DFT results

r2SCAN run on RbGeCl3 (rubidium germanium trichloride) (R-3) finished: calculated minimum direct band gap = 4.570 eV; vs expt.: RbGeCl3 (P21/m): optical gap 3.9 eV (powder, UV-visible absorption edge)
HISS run on LaAlSe2 (Pmn21) finished: calculated minimum direct band gap = 2.141 eV, mh* (harmonic average over directions) = 0.461 mₑ, shear modulus (VRH average) = 40.71 GPa, VRH-averaged elastic modulus E = 97.25 GPa, isotropic Poisson ratio (VRH) = 0.194, polycrystalline longitudinal elastic wave velocity vl = 4.404 km s⁻¹
evGW0@r2SCAN run on AgAlSe2 (silver aluminium diselenide) (R-3m) finished: calculated minimum direct band gap = 2.655 eV; vs expt.: AgAlSe2 (chalcopyrite, I-42d): band gap 2.55 eV
HISS run on BiInTe3 (P21/m) finished: calculated minimum direct band gap = 1.050 eV
HSE06 run on ordered Ga0.5Al0.5N (Cm), +2.25% strain applied along the [100] axis finished: calculated minimum direct band gap = 4.136 eV
M06-SX run on BSi2P (I-42d), at 12 GPa finished: calculated minimum direct band gap = 0.725 eV
LDA run on Ra2SrCaBr8 (C2/m) finished: calculated minimum direct band gap = 3.822 eV
HSE06+D3(BJ) run on C2ClNO (P-1), pressurized to 3 GPa finished: calculated minimum direct band gap = 4.602 eV
LDA run on ordered MgS0.2Se0.2Te0.6 (R3m), +1.6% [0001] uniaxial strain, lateral dimensions fixed finished: calculated minimum direct band gap = 1.306 eV
DD-r2SCANH+SOC run on ordered Cd0.8Hg0.2S0.8Te0.2 (Imm2), biaxially strained by -1% in the (001) plane finished: calculated minimum direct band gap = 1.149 eV
r2SCAN run on Mg2CaBN3 (P63/mmc) (remark: doubtful: the gap is so narrow that the bands may be crossed or inverted) finished: calculated minimum direct band gap = 1.123 eV
optB86b-vdW run on ordered In0.2Al0.8P0.8As0.2 (R3m), +2% strain applied along the [1-100] axis finished: calculated minimum direct band gap = 1.814 eV
HSE06 run on Cs2La2TeSe3 (P3m1), +1% biaxial strain in the (11-20) plane finished: calculated minimum direct band gap = 2.795 eV, mh* (harmonic average over directions) = 0.699 mₑ, total energy per atom referenced to zero strain = 1.348 meV/atom, mean in-plane stress σ∥ (positive = tensile) = 0.583 GPa
SCAN0 run on 2H-gallium monoarsenide, ε_biax = -1.5% in the (11-20) plane, all other strains zero finished: calculated minimum direct band gap = 2.212 eV; vs expt.: unstrained GaAs (zincblende, F-43m): band gap 1.43 eV
evGW0@r2SCAN run on LiO2Cl (Cmcm), at 3 GPa finished: calculated minimum direct band gap = 7.441 eV
SCAN0 run on CdPb3S3Se (R3m) finished: calculated minimum direct band gap = 1.790 eV
DD-r2SCANH run on ordered Si0.5Ge0.5 (P21), -3% [100] uniaxial strain, lateral dimensions fixed finished: calculated minimum direct band gap = 1.262 eV
SCAN run on Pb5Se2I6 (C2/m) finished: calculated minimum direct band gap = 1.857 eV
evGW0@r2SCAN run on ordered Sc0.5In0.5N (Cmmm) finished: calculated minimum direct band gap = 2.305 eV
HSE06 run on Li3TaO4 (trilithium tantalate) (C2/m), ε_biax = +2% in the (001) plane, all other strains zero finished: calculated minimum direct band gap = 4.065 eV; vs expt.: unstrained Li3TaO4 (alloy, Fm-3m): smallest direct gap 4.95 eV (diffuse reflectance)
optB88-vdW run on NaTlCdSe2 (C2/m) finished: calculated minimum direct band gap = 1.066 eV
HSE06 run on SrLaO4 (Cm), (010)-oriented surface, 8.1-Å-thick slab (remark: doubtful) finished: calculated minimum direct band gap = 0.249 eV
rVV10 run on Mg2Ga2S5, sheet, two layers, parallel, S over S finished: calculated minimum direct band gap = 1.085 eV
GW (G₀W₀@r2SCAN) run on ZrSnPt2Se8 (P1), ε_biax = +2% in the (001) plane, all other strains zero finished: calculated minimum direct band gap = 1.613 eV
r2SCAN run on Rb2HgSe2 (C2/m) finished: calculated minimum direct band gap = 1.856 eV
evGW0@r2SCAN run on S (Pnnm), -1.5% biaxial strain in the (001) plane finished: calculated minimum direct band gap = 3.896 eV
r2SCAN+D4 run on ordered In0.75Ga0.25P0.25As0.75 (P3m1), biaxially strained by -1.5% in the (0001) plane finished: calculated minimum direct band gap = 0.255 eV
HSE06 run on LuAs2P (Pm) (remark: doubtful) finished: calculated minimum direct band gap = 0.534 eV
CAM-B3LYP run on RbYbSe2 (R-3m), -0.5% biaxial strain in the (0001) plane (remark: 4f levels left out) finished: calculated minimum direct band gap = 6.246 eV
evGW@r2SCAN run on MgSc2GeO6 (R-3) finished: calculated minimum direct band gap = 8.200 eV
PBEsol run on ordered Mg0.25Cd0.5Hg0.25Te (P-42m), pressurized to 3 GPa finished: calculated minimum direct band gap = 0.799 eV
HSE06 run on NaLiAg2HfS4 (P-42m), +2% biaxial strain in the (001) plane, other dimensions held finished: calculated minimum direct band gap = 3.658 eV